When monazite-type PbSeO$_4$ is calculated with r2SCAN, the highest phonon frequency is 921 cm-1, the highest longitudinal phonon frequency at gamma is 921 cm-1, the mean phonon frequency is 343 cm-1, the Debye temperature of the mean phonon frequency is 659 K, the widest phonon gap is 329 cm-1 and the zero point energy is 63.9 meV/atom.
We ran r2SCAN + SOC on As2TeSe2 (R3m) (remark: The undoped crystal's own electrons and holes change the coefficient by 10 μV/K or more up to 10¹⁸ per cm³ at 600 K and up to 10¹⁹ at 900 K, and the second set's often at heavier doping and lower temperature too. Those values, of which some even have their sign reversed, hang on the gap, and on giving electrons and holes the same relaxation time. r2SCAN usually makes a gap too narrow. HSE06 gives these bands a gap of 0.69 eV) and found that its undoped Seebeck coefficient (a, 300 K) is -288 μV/K, its undoped Seebeck coefficient (a, 600 K) is -172 μV/K, its undoped Seebeck coefficient (a, 900 K) is -124 μV/K, its undoped Seebeck coefficient (c, 300 K) is 523 μV/K, its undoped Seebeck coefficient (c, 600 K) is 270 μV/K and its undoped Seebeck coefficient (c, 900 K) is 142 μV/K.
When an Ir$_3$Cu$_4$Al$_3$(100) slab (P2/m) (film 11.3 angstroms in thickness) is calculated with r2SCAN+SOC, the work function is 4.60 eV.
When In$_3$Ga$_2$AlP$_6$ (Pmm2) is calculated with PET-OMat-S (machine-learned potential), the elastic Debye temperature is 352.7 K.
When MgFe$_2$B$_6$ (Immm) is calculated with r2SCAN, the states at the Fermi level per eV per atom of its element (Fe 3d) is 0.31 and the states at the Fermi level per eV per atom of its element (B 2p) is 0.074.
When Y$_2$HfInN (P4/mmm) is calculated with r2SCAN, the unscreened plasma energy of free electrons is 3.36 eV, the least unscreened plasma energy over polarisations is 3.19 eV, the lowest plasmon is 8.86 eV, the sunlight absorbed by an opaque piece is 50 %, the daylight through a 10 nm film is 21 % and the width of hyperbolic range is 0.00 eV.
We ran r2SCAN+rVV10 on PdSe$_2$ (Cmce) (remark: elastically unstable) and found that its elastic constant (C44) is -5.6 GPa, its elastic constant (C55) is 21.6 GPa and its elastic constant (C66) is 34.2 GPa.
When La$_2$Pt$_3$Ga$_4$Sn (P$\bar{4}$m2) is calculated with r2SCAN, the states at the Fermi level per eV per atom of its element (La 5d) is 0.80, the states at the Fermi level per eV per atom of its element (La 4f) is 0.087, the states at the Fermi level per eV per atom of its element (Pt 5d) is 0.24, the states at the Fermi level per eV per atom of its element (Ga 4s) is 0.046, the states at the Fermi level per eV per atom of its element (Ga 4p) is 0.41 and the states at the Fermi level per eV per atom of its element (Sn 5s) is 0.048.
We ran r2SCAN-L on Y$_{15}$RuO$_{24}$ (R$\bar{3}$) and found that its largest spin moment on one atom is 0.827 μB.
When Ba3B2N4 (Immm) is calculated with r2SCAN shifted to the HSE06 gap, the refractive index at 589 nm (along a) is 2.04, the refractive index at 589 nm (along b) is 2.04 and the refractive index at 589 nm (along c) is 2.30.
When C$_{12}$H$_8$Br$_2$N$_2$O$_2$Ru (Pc) is calculated with r2SCAN+rVV10, the electrons per atom (filled shells, C 2p) is 2.5, the band centre from the valence band top (filled shells, C 2p) is -5.46 eV, the electrons per atom (filled shells, O 2p) is 4.4, the band centre from the valence band top (filled shells, O 2p) is -6.66 eV, the electrons per atom (filled shells, Br 4p) is 5.5 and the band centre from the valence band top (filled shells, Br 4p) is -1.45 eV.
When Ba3Y4O9 (R3) (+1.2% biaxial strain in the (0001) plane) is calculated with HSE06, the calculated smallest direct gap is 4.866 eV. Measurements on unstrained Ba3Y4O9 (R3) find a band gap of 5.59 eV (powder, diffuse reflectance).